Simulation summary

1. orthorhombic Ca4GeS5 (Imm2): DFT-HSE06 mean atomic volume 23 Å³/atom
2. cubic KAu (Pm-3m): rev-vdW-DF2 density 6.54 g cm⁻³, energy above the convex hull of competing phases 15 meV/atom, DOS at EF 0.04 per eV per atom
3. trigonal BaPa2O6 (P-3m1): DFT-HSE06 calculated band gap 4.9 eV
4. tetragonal Ba2InO3F (P4/nmm): G0W0 with spin-orbit coupling calculated band gap 4.3 eV [experiment: band gap 4.28 eV (powder, diffuse reflectance)]
5. CsZn4As3 (P4/mmm): DFT-HSE06 magnetization M 0.0 Bohr magnetons per atom